First-principles data

crystal, symmetry, functional, incompressibility [GPa], experiment
Ca5Pt2In, I4/mcm, r²SCAN, 42, -
BaCu8P4, I4/m, r²SCAN, 102, -
Mg3BeSTe3, R3m, PET-OMat-S (machine-learned potential), 43, -
Mg2Sc2Te5, P63/mmc, r²SCAN, 27, -
CsSmSe4, P4/nbm, r2SCAN+rVV10, 39, -
LiCuAl, P3m1, GGA-PBEsol, 81, -
alpha-titanium silicon carbide, -, r²SCAN, 193, bulk modulus = 185.6 GPa
Cd2SnAs4, Pnma, r2SCAN+rVV10, 49, -
ScPtAl5, P4/mmm, r²SCAN, 110, -
Y2Co2Zn3, C2/m, r²SCAN, 89, -
CuBC4N4, P-43m, GGA-PBEsol, 72, -
Al2IrO6, P-31m, r2SCAN+rVV10, 78, -
PbHOBr, P63mc, GGA-PBEsol, 41, -
La2Fe2B2C, C2/m, r²SCAN, 95, -
GdNiGe3, Cmmm, r²SCAN, 105, -
Mg2Al3CrS8, R-3m, r²SCAN, 88, -
TiVZn6, P4/mmm, r²SCAN, 107, -
LaYAsTe, R3m, r2SCAN+rVV10, 70, -
BaMgCr2O8, P-3m1, r²SCAN, 64, -
indium monosulfide, Pnnm, r²SCAN, 27, -
TiAg, P4/mmm, PET-OMat-S (machine-learned potential), 103, -
Mg2Si2C2O3, P-3m1, r²SCAN, 192, -
TaNb2Os3Rh6, C2/m, GGA-PBEsol, 309, -
Mg2Fe3GeSi2N8, P1, r²SCAN, 180, -